Simulation summary

Crystal, Symmetry, System, Functional, Calculated Eg [eV], measured
AlBNAs, R3m, at 6 GPa, HSE06 hybrid DFT, 0.9, -
monoclinic RbV2O5, Cc, -, r²SCAN+U, 1.9, -
orthorhombic ordered Ge0.5Si0.5O2, Cmmm, at the lattice parameters of SnSiO4, DFT (PBEsol), 1.1, -
trigonal Cs2GaH3, P-3m1, -, an optimally tuned hybrid with spin-orbit coupling, 2.2, -
tetragonal molybdenum monoboride, -, -, r2SCAN meta-GGA, 0.0, "band gap = 0 eV (α, metallic, no gap)"
CuAuSn, -, "(001)-cut slab, thickness of about 13 Å, with substitution of the outermost Sn by In", WC, 0.0, -
A15 trivanadium silicide, Pm-3n, -, DFT (PBEsol), 0.0, "band gap = 0 eV (a metal, no gap)"
trigonal CaMg2OsH8, P-3m1, -, HSE06 hybrid DFT, 4.1, -
triclinic Hg9O8F2, P-1, -, r²SCAN+D4, 1.6, -
orthorhombic K2Li(SCN)3, Pna2_1, -, r2SCAN meta-GGA, 4.9, -
tetragonal MoCo (101), P4/mmm, 4.3 Å thick film, AM05, 0.0, -
trigonal CaCO3 (calcium carbonate), P3_221, -, HSE06 hybrid DFT, 7.4, -
orthorhombic NiAuSn8, C222, (001) plane strained biaxially by -2%, DFT-LDA, 0.0, -
LiMn2As2, Immm, -, r2SCAN meta-GGA, 0.0, -
Sb3AsO6, P-1, -, HSE06 hybrid DFT, 4.1, -
half-Heusler LaPdBi, -, -, HSE06 with spin-orbit coupling, 0.2, "band gap = 0.05 eV (polycrystal, thermal activation of resistivity above room temperature)"